First-principles data

| Compound | Space group | System | Method | Result | experiment |
|---|---|---|---|---|---|
| monoclinic strontium molybdenum oxide SrMoO3 | C2/m, no. 12 | - | PBEsol+DMFT | electronic heat capacity coefficient γ 7.430 mJ/(mol K²) | SrMoO3 (Imma): Sommerfeld coefficient 7.9 mJ/(mol K²) (roughly, from the heat capacity, on single crystals) |
| monoclinic uranium hafnium telluride UHfTe4 | P2/m, no. 10 | - | r2SCAN+rVV10 | energy above hull 80 meV/atom; cohesive energy 4.72 eV/atom; states at Fermi level 0.43 per eV per atom; unenhanced Sommerfeld coefficient 6.12 mJ/(mol K²); density 7.57 g/cm³; formation energy with spin-orbit coupling -0.935 eV/atom | - |
| monoclinic Ti-V-Al compound Ti2V4Al3 | C2/m, no. 12 | - | r2SCAN | energy above hull 90 meV/atom; cohesive energy 4.56 eV/atom; states at Fermi level 0.65 per eV per atom; unenhanced Sommerfeld coefficient 13.68 mJ/(mol K²); density 4.61 g/cm³ | - |
| orthorhombic nickel gallium silicide Ni4GaSi | Pmc21, no. 26 | - | r2SCAN | energy above hull 0.0 meV/atom; cohesive energy 4.79 eV/atom; states at Fermi level 0.34 per eV per atom; unenhanced Sommerfeld coefficient 4.86 mJ/(mol K²); density 8.36 g/cm³ | - |
| MoSi3 | Pmma | - | PET-MAD, harmonic, at constant volume, on a structure that the potential relaxed and DFT didn't | harmonic heat capacity at 298 K by a learned potential 83.6 J/(mol K) | - |
| monoclinic strontium calcium antimonide Sr2Ca3Sb4 | P21/c, no. 14 | - | r2SCAN+rVV10 | vibrational entropy (50 K) 57.6 J/(mol K); vibrational entropy (100 K) 155.7 J/(mol K); vibrational entropy (200 K) 290.7 J/(mol K); vibrational entropy (298 K) 376.2 J/(mol K); vibrational entropy (600 K) 531.0 J/(mol K); vibrational entropy (1000 K) 645.3 J/(mol K) | - |
| hexagonal nickel niobium selenide NiNb4Se8 | P63/mmc, no. 194 | - | r2SCAN | energy above hull 0.0 meV/atom; cohesive energy 4.85 eV/atom; states at Fermi level 0.32 per eV per atom; unenhanced Sommerfeld coefficient 9.9 mJ/(mol K²); density 6.65 g/cm³ | - |
| hexagonal Rh2SbTe | P-6m2, no. 187 | - | r2SCAN | energy above hull 34 meV/atom; cohesive energy 4.35 eV/atom; states at Fermi level 0.52 per eV per atom; unenhanced Sommerfeld coefficient 4.88 mJ/(mol K²); density 9.66 g/cm³; formation energy with spin-orbit coupling -0.418 eV/atom | - |
| orthorhombic rubidium gallium tin telluride RbGaSnTe3 | Cmcm, no. 63 | - | r2SCAN+rVV10 | energy above hull 26 meV/atom; cohesive energy 3.11 eV/atom; states at Fermi level 0.06 per eV per atom; unenhanced Sommerfeld coefficient 0.78 mJ/(mol K²); density 5.22 g/cm³; formation energy with spin-orbit coupling -0.625 eV/atom | - |
| Pd2Si | P-62m | - | r2SCAN, quasi-harmonic to first order, at constant pressure, with the electrons' part, if any | heat capacity at constant pressure at 300 K by r2SCAN 72.3 J/(mol K) | - |
| orthorhombic yttrium aluminum oxide Y3AlO6 | Cmc21, no. 36 | - | r2SCAN | vibrational entropy (50 K) 8 J/(mol K); vibrational entropy (100 K) 38 J/(mol K); vibrational entropy (200 K) 113 J/(mol K); vibrational entropy (298 K) 181 J/(mol K); vibrational entropy (600 K) 330 J/(mol K); vibrational entropy (1000 K) 452 J/(mol K) | - |
| orthorhombic Ti-Ta compound TiTa | Pmmn, no. 59 | - | PBEsol+DMFT | electronic heat capacity coefficient γ 6.256 mJ/(mol K²) | - |
| SrRuO3 | I4/mcm | at 3 GPa | PBEsol+DMFT | electronic heat capacity coefficient γ 37.580 mJ/(mol K²) | SrRuO3 (Pnma) at ambient pressure: Sommerfeld coefficient 33 mJ/(mol K²) |
| BaTiBi3 | P63/mmc | - | PBEsol+DMFT | electronic heat capacity coefficient γ 8.545 mJ/(mol K²) | - |
| trigonal SiH | P-3m1, no. 164 | - | r2SCAN+rVV10 | vibrational entropy (50 K) 3.2 J/(mol K); vibrational entropy (100 K) 8.8 J/(mol K); vibrational entropy (200 K) 19.6 J/(mol K); vibrational entropy (298 K) 29.6 J/(mol K); vibrational entropy (600 K) 53.4 J/(mol K); vibrational entropy (1000 K) 74.4 J/(mol K) | - |
| Sc2Ti2O7 | C2/m | - | PET-OMAD-S (machine-learned potential) | mean linear thermal expansion coefficient at 300 K 0.598 10⁻⁶/K; mean Grüneisen parameter at 300 K 0.100; heat capacity at constant pressure at 300 K 206.0 J/(mol K); entropy at 298.15 K 195.7 J/(mol K) | - |